| Formula | Symmetry | Theory | Result | experimental value |
|---|---|---|---|---|
| monoclinic Cs2LiF3 (cesium lithium fluoride) | #12 | r2SCAN shifted to the HSE06 gap | refractive index at long wavelengths 1.51; electronic permittivity 2.28; refractive index at 589 nm 1.52; birefringence at long wavelengths 0.006; birefringence at 589 nm 0.006; Abbe number 80 | - |
| triclinic K4PtP2S8 | #2 | r2SCAN+rVV10 shifted to the HSE06 gap | refractive index at long wavelengths 2.07; electronic permittivity 4.28; refractive index at 589 nm 2.14; birefringence at long wavelengths 0.207; birefringence at 589 nm 0.242; Abbe number 19 | - |
| monoclinic C12H11N3O | #4 | r2SCAN+rVV10 shifted to the HSE06 gap | refractive index at long wavelengths 1.98; electronic permittivity 3.90; refractive index at 589 nm 2.18; birefringence at long wavelengths 0.706; birefringence at 589 nm 1.046; onset of direct absorption at 1 per μm 3.01 eV | - |
| monoclinic VH2Cl6 | #5 | r2SCAN+U+rVV10 shifted to the HSE06 gap | refractive index at long wavelengths 1.78; electronic permittivity 3.15; refractive index at 589 nm 1.85; birefringence at long wavelengths 0.034; birefringence at 589 nm 0.011; onset of direct absorption at 1 per μm 2.26 eV | - |
| PbNiIn2O6 | R3 | r2SCAN+U shifted to the HSE06 gap | refractive index at long wavelengths 2.20; electronic permittivity 4.86; refractive index at 589 nm 2.36; birefringence at long wavelengths 0.040; birefringence at 589 nm 0.029; onset of direct absorption at 1 per μm 2.41 eV | - |
| triclinic C10H7ClN4 | #2 | r2SCAN+rVV10 shifted to the HSE06 gap | refractive index at long wavelengths 1.92; electronic permittivity 3.70; refractive index at 589 nm 2.02; birefringence at long wavelengths 0.688; birefringence at 589 nm 0.809; Abbe number 12 | - |
| rhombohedral LaScO3 (lanthanum scandium oxide) | #167 | r2SCAN shifted to the HSE06 gap | refractive index at long wavelengths 2.06; electronic permittivity 4.25; refractive index at 589 nm 2.10; birefringence at long wavelengths 0.083; birefringence at 589 nm 0.087; Abbe number 40 | LaScO3 (Pnma): refractive index 2.15 (film, ellipsometry at 400 nm) |
| monoclinic CaZn(AsO4)F | #15 | r2SCAN shifted to the HSE06 gap | refractive index at long wavelengths 1.72; electronic permittivity 2.97; refractive index at 589 nm 1.74; birefringence at long wavelengths 0.031; birefringence at 589 nm 0.033; Abbe number 57 | - |
| trigonal Rb2MnTeO6 | #163 | r2SCAN+U shifted to the HSE06 gap | refractive index at long wavelengths 1.92; electronic permittivity 3.68; refractive index at 589 nm 1.98; birefringence at long wavelengths 0.114; birefringence at 589 nm 0.141; Abbe number 19 | - |
| monoclinic Rb2ThUN4 (rubidium thorium uranium nitride) | #10 | r2SCAN shifted to the HSE06 gap | refractive index at long wavelengths 2.42; electronic permittivity 5.84; refractive index at 589 nm 2.60; birefringence at long wavelengths 0.415; birefringence at 589 nm 0.523; onset of direct absorption at 1 per μm 2.70 eV | - |
| monoclinic TcIBr3 | #9 | r2SCAN+rVV10 shifted to the HSE06 gap | refractive index at long wavelengths 2.59; electronic permittivity 6.69; refractive index at 589 nm 3.41; birefringence at long wavelengths 0.206; birefringence at 589 nm 0.273; onset of direct absorption at 1 per μm 1.86 eV | - |
| Nd2Mn3Sb4S12 | P-1 | r2SCAN shifted to the HSE06 gap | refractive index at long wavelengths 3.01; electronic permittivity 9.06; refractive index at 589 nm 3.50; birefringence at long wavelengths 0.268; birefringence at 589 nm 0.428; onset of direct absorption at 1 per μm 2.10 eV | - |
| monoclinic YVF7 (yttrium vanadium fluoride) | #14 | r2SCAN+U shifted to the HSE06 gap | refractive index at long wavelengths 1.56; electronic permittivity 2.44; refractive index at 589 nm 1.58; birefringence at long wavelengths 0.058; birefringence at 589 nm 0.063; Abbe number 45 | - |
| Mg2CdZn2Se5 | Imm2 | r2SCAN+rVV10 shifted to the HSE06 gap | refractive index at long wavelengths 2.31; electronic permittivity 5.35; refractive index at 589 nm 2.46; birefringence at long wavelengths 0.006; birefringence at 589 nm 0.023; onset of direct absorption at 1 per μm 2.62 eV | - |
| tetragonal K2VPN4 | #82 | r2SCAN shifted to the HSE06 gap | refractive index at long wavelengths 2.40; electronic permittivity 5.77; refractive index at 589 nm 2.66; birefringence at long wavelengths 0.028; birefringence at 589 nm 0.045; onset of direct absorption at 1 per μm 2.70 eV | - |
| CuMnPdO4 | Imma | r2SCAN+U shifted to the HSE06 gap | refractive index at long wavelengths 3.67; electronic permittivity 13.5; refractive index at 589 nm 3.75; birefringence at long wavelengths 0.646; birefringence at 589 nm 1.601; onset of direct absorption at 1 per μm 1.18 eV | - |
| monoclinic Mg2MnSc2S6 (magnesium manganese scandium sulfide) | #12 | r2SCAN shifted to the HSE06 gap | refractive index at long wavelengths 2.43; electronic permittivity 5.90; refractive index at 589 nm 2.57; birefringence at long wavelengths 0.089; birefringence at 589 nm 0.139; onset of direct absorption at 1 per μm 2.64 eV | - |
| orthorhombic Mg2GaPN4 | #31 | r2SCAN shifted to the HSE06 gap | refractive index at long wavelengths 2.03; electronic permittivity 4.12; refractive index at 589 nm 2.07; birefringence at long wavelengths 0.056; birefringence at 589 nm 0.065; Abbe number 37 | - |
| monoclinic SbP2O7 | #4 | r2SCAN shifted to the HSE06 gap | refractive index at long wavelengths 2.52; electronic permittivity 6.34; birefringence at long wavelengths 0.850; birefringence at 589 nm 1.356; onset of direct absorption at 1 per μm 1.33 eV; theoretical onset above band gap 0.15 eV | - |
| triclinic PbSbF7 | #2 | r2SCAN+rVV10 shifted to the HSE06 gap | refractive index at long wavelengths 1.64; electronic permittivity 2.68; refractive index at 589 nm 1.66; birefringence at long wavelengths 0.022; birefringence at 589 nm 0.023; Abbe number 51 | - |
| monoclinic Pb(VO)2(PO4)2 | #14 | r2SCAN+U shifted to the HSE06 gap | refractive index at long wavelengths 1.89; electronic permittivity 3.56; refractive index at 589 nm 1.92; birefringence at long wavelengths 0.085; birefringence at 589 nm 0.094; Abbe number 35 | - |
| triclinic CsRe3O6F10 | #2 | r2SCAN shifted to the HSE06 gap | refractive index at long wavelengths 1.71; electronic permittivity 2.93; refractive index at 589 nm 1.74; birefringence at long wavelengths 0.178; birefringence at 589 nm 0.196; Abbe number 32 | - |
| orthorhombic Fe2TiO5 (iron titanium oxide) | #36 | r2SCAN+U shifted to the HSE06 gap | refractive index at long wavelengths 2.21; electronic permittivity 4.89; refractive index at 589 nm 2.31; birefringence at long wavelengths 0.073; birefringence at 589 nm 0.085; Abbe number 16 | Fe2TiO5 (pseudobrookite, Cmcm): refractive index 2.39 (at 589 nm) |
| tetragonal Y2MgSe4 (yttrium magnesium selenide) | #122 | r2SCAN shifted to the HSE06 gap | refractive index at long wavelengths 2.42; electronic permittivity 5.87; refractive index at 589 nm 2.59; birefringence at long wavelengths 0.023; birefringence at 589 nm 0.040; onset of direct absorption at 1 per μm 2.92 eV | - |